{"formula": "LaNiCuIn5", "sg": "Imm2, #44", "xc": "DFT-r2SCAN", "colour CIELAB (L*)": 82, "colour CIELAB (a*)": 1, "colour CIELAB (b*)": 0.00, "colour CIELAB (C*)": 1}
{"formula": "Cd0.733Mg0.267CN2", "sg": "R-3m", "case": "random alloy", "xc": "DFT-HSE06", "calculated band gap with spin-orbit coupling [eV]": 3.88, "calculated least direct gap [eV]": 3.93, "calculated gap bowing [eV]": 1.46}
{"formula": "Fr2YInI6", "sg": "Fm-3m", "xc": "r²SCAN+rVV10", "distance to the next valence band [eV]": 1.25}
{"formula": "HfZrPt", "sg": "Fmmm", "xc": "DFT-r2SCAN", "field gradient's asymmetry (Hf)": 0.91, "field gradient Vzz (Zr) [×10²¹ V/m²]": 10.8, "field gradient's asymmetry (Zr)": 0.57}
{"formula": "MnGa15Bi8P8", "sg": "C2, #5", "xc": "r²SCAN+rVV10", "net moment [μB/atom]": 0.1}
{"formula": "C3H4ON2S", "sg": "P-1, #2", "xc": "r²SCAN+rVV10", "volume [Å³/atom]": 10, "experimental value": "volume 10.56 Å³/atom (123 K, diffraction)"}
{"formula": "LaScPt2Zn", "sg": "I-4m2, #119", "xc": "DFT-PBEsol", "resistivity times mean free path, ρλ (in the basal plane) [10⁻¹⁶ Ω m²]": 12.70, "resistivity times mean free path, ρλ (along c) [10⁻¹⁶ Ω m²]": 19.04, "Poisson's ratio (Hill average)": 0.416, "longitudinal speed of sound in a polycrystal [km/s]": 3.642, "transverse speed of sound in a polycrystal [km/s]": 1.381, "elastic Debye temperature [K]": 171.1}
{"formula": "Na3SbS3", "sg": "P213, #198", "xc": "DFT-r2SCAN", "bulk modulus [GPa]": 25}